formula; symmetry; system; functional; remark; result; experiment
Ca₂Ge₇O₁₆; P4̄b2; -; DFT-r2SCAN; -; "electrons per atom (filled shells, Ge 4s) 0.6; band centre from the valence band top (filled shells, Ge 4s) -7.38 eV; electrons per atom (filled shells, Ge 4p) 1.0; band centre from the valence band top (filled shells, Ge 4p) -4.20 eV; electrons per atom (filled shells, O 2p) 5.1; band centre from the valence band top (filled shells, O 2p) -2.33 eV"; -
CdS0.4375Te0.5625/InAs0.25Sb0.75 on In0.5Ga0.5Sb(110); -; -; HSE06 + SOC; a layer has next to no gap; "hole barrier from the first layer into the second -0.975 eV; calculated first layer's gap 1.172 eV; calculated second layer's gap 0.044 eV"; -
LaNi₂B₂; I4/mmm; -; DFT-r2SCAN; -; bulk modulus 124 GPa; -
Mn₅Ga₂B₂; Cmce; -; DFT-r2SCAN; -; "electrons per atom (filled shells, Mn 3d) 5.7; band centre from the Fermi level (filled shells, Mn 3d) -2.71 eV; electrons per atom (filled shells, Ga 4s) 1.2; band centre from the Fermi level (filled shells, Ga 4s) -7.00 eV; electrons per atom (filled shells, Ga 4p) 2.4; band centre from the Fermi level (filled shells, Ga 4p) -3.80 eV"; -
C2H5CdN3O5S; P-1; -; r2SCAN+rVV10; -; volume 11.0 Å³ per atom; volume = 11.24 Å³/atom (291 K, diffraction)
HfTe3; P21/m; neutral Hf vacancy, Hf-rich; r2SCAN+rVV10; -; unrelaxed formation energy 4.94 eV; -
Rh₂Zn₁₁; I4̄3m; -; DFT-r2SCAN; -; "elastic constant (C11) 199 GPa; elastic constant (C12) 79.8 GPa; elastic constant (C44) 49.4 GPa"; -
Y2PtP2S; C2/m; -; r2SCAN+rVV10; -; energy of formation -1.49 eV per atom; -
ordered In₀.₅Al₀.₅P; P4̄m2; missing In atom (VIn); r2SCAN with HSE06 band edges; -; emission width at 300 K (electron capture at charge -1) 0.29 eV; -
CsLiS; P4/nmm; -; r2SCAN+rVV10; -; "nearest neighbours (Li–S) 2.54 Å; nearest neighbours (Cs–S) 3.44 Å"; -
TiV₂Se₄; C2/m; -; DFT-r2SCAN; -; "rms displacement at 298 K (Ti, a) 0.084 Å; rms displacement at 298 K (Ti, b) 0.089 Å; rms displacement at 298 K (Ti, c) 0.081 Å; rms displacement at 298 K (V, a) 0.086 Å; rms displacement at 298 K (V, b) 0.081 Å; rms displacement at 298 K (V, c) 0.091 Å"; -
BaAg2GeS4; I-42m; holes; r2SCAN + SOC; -; "highest power factor over relaxation time (with a coefficient of at least 100 microvolt per K, 300 K) 3.2 ×10¹⁰ W/(m K² s); highest power factor over relaxation time (with a coefficient of at least 100 microvolt per K, 600 K) 9.0 ×10¹⁰ W/(m K² s); highest power factor over relaxation time (with a coefficient of at least 100 microvolt per K, 900 K) 25 ×10¹⁰ W/(m K² s)"; -
C₂₀H₃₄N₆NiO₄; P1̄; -; r2SCAN+rVV10; -; "mean Bader basin volume (N) 10.2 Å³; mean Bader basin volume (H) 6.1 Å³; mean Bader basin volume (Ni) 8.9 Å³; mean Bader basin volume (C) 8.4 Å³; mean Bader basin volume (O) 16.0 Å³"; -
B₂S₂O₉; C2; for T = 600 K; r2SCAN+rVV10; -; "lattice thermal conductivity 5.7 W/(m K); isotopically pure lattice thermal conductivity 5.7 W/(m K); lattice thermal conductivity in 100 nm grains 5.0 W/(m K); lattice thermal diffusivity 1.8 mm²/s; isochoric heat capacity 3.18 MJ/(m³ K); heat capacity weighted anharmonic linewidth percent of frequency 2.1"; -
CuZn(SeO3)2; P21/c; -; DFT-r2SCAN; -; "hole mass (at 5° from the normal to the bc plane) 1.8 m_e; hole mass (at 5° from c) 6.6 m_e; hole mass (along b) 7.0 m_e"; -
Hf₂PtGe; P2₁/m; -; DFT-r2SCAN; -; volume 18.9 Å³ per atom; -
Cu(C₄H₄N₂)(SCN); P2₁; -; r2SCAN and r2SCAN+rVV10; -; static permittivity 4.6; -
Fm3̄m Rb₂O(111)/P6₃/mmc Na₃P(0001) stack, coincidence cell 2; -; -; r2SCAN+rVV10; -; "work of separation 0.523 J/m²; shortest distance across 2.20 Å; interface dipole -1.41 eV"; -
Ce₃NbO₄S₃; Pbam; -; r2SCAN shifted to the HSE06 gap; -; "onset of direct absorption at 1 per μm 2.96 eV; calculated onset above band gap 0.20 eV; onset of direct absorption at 10 per μm 3.07 eV; direct absorption at 589 nm 0.00 per μm; efficiency of an ideal solar cell 0.5 μm thick by direct absorption 5.4 %"; -
TiZnAu; I4mm; -; PBEsol+DMFT; -; "largest lasting moment of a d shell in the paramagnet 0.563 μB; largest instantaneous moment of a d shell 1.759 μB; mass enhancement of the quasiparticles 1.549"; -
amorphous SiO2/largely crystalline HfO2 with an oxide layer of 75% Nb and 25% Lu; -; -; r2SCAN with HSE06's opening; a learned potential made the glass; calculated slab gap 4.147 eV; -
La₂BiSb₂; Immm; -; DFT-HSE06; -; volume 31.7 Å³ per atom; -
LaAu11Ga; C2/m; -; DFT-r2SCAN; -; "quadrupole coupling size (Ga) 38.4 MHz; highest NQR line (Ga) 19.2 MHz"; -
KLiSi2O5; P21; -; DFT-r2SCAN; -; "elastic constant (C44) 50.4 GPa; elastic constant (C55) 22.3 GPa; elastic constant (C66) 37.2 GPa; elastic constant (C15) 8.8 GPa; elastic constant (C25) -2.2 GPa; elastic constant (C35) 1.4 GPa"; -